Reported measurements

| formula | volume of the conventional unit cell [Å³], lab-measured |
|---|---|
| Sb (hexagonal axes, R-3m, hexagonal axes, 6 atoms per cell, x-ray diffraction) | 179.6 |
| BaZnGe (P63/mmc, Z = 2, XRD) | 166.5 |
| Bi2La2Ti3O12 (Aurivillius n=3, I4/mmm, Z = 2) | 481.5 |
| CsSO2F (Pnma, Z = 4, powder) | 420.9 |
| LaMgB5O10 (P21/c, Z = 4, diffraction) | 638.9 |
| MnO (NaCl-type, Fm-3m, 8 atoms per cell, above 120 K) | 87.53 |
| KPrS2 (α-NaFeO2 type, R-3m, hexagonal axes, Z = 3, X-ray diffraction) | 329.9 |
| PbS2 (CdI2 type (C6), P-3m1, 3 atoms per cell, synthesized under high pressure) | 77.45 |
| CoSi (cubic B20, P213, 8 atoms per cell, 300 K, powder x-ray diffraction) | 87.66 |
| ZnCo2Ge (MnCu2Al type, Fm-3m, Z = 4) | 189.1 |
| Bi2Se3 (rhombohedral layered, R-3m, hexagonal axes, 15 atoms per cell, single crystal, hexagonal setting, X-ray diffraction) | 424.5 |
| Sr6BP5O20 (tetragonal, I-4c2, Z = 4) | 1824 |
| Na2SrVP2O9 (Pnma, 60 atoms per cell, diffraction) | 723 |
| La2Sn2O7 (Fd-3m, Z = 8, single crystal, single-crystal X-ray diffraction) | 1229 |
| Fe3P (body-centred tetragonal, I-4, 32 atoms per cell, X-ray diffraction) | 369.6 |
| BeTa2 (CuAl2 type, I4/mcm, Z = 4) | 174 |
| YH3 (P-3c1, Z = 6, diffraction) | 229.7 |
| KCl (Fm-3m, 8 atoms per cell, diffraction calibration standard) | 249.2 |
| LaOF (β, P4/nmm, 6 atoms per cell) | 97.67 |
| BaLi2Si (Pmmn, 8 atoms per cell, diffraction) | 200 |
| Eu2TeO2 (I4/mmm, Z = 2, diffraction) | 198.8 |
| Zn (hcp, P63/mmc, 2 atoms per cell) | 30.39 |
| ZnNi3N (Pm-3m, 5 atoms per cell, 298 K, powder X-ray diffraction) | 53.36 |
| Cs2TiCu2Se4 (P42/mcm, Z = 2, 153 K, diffraction) | 487.5 |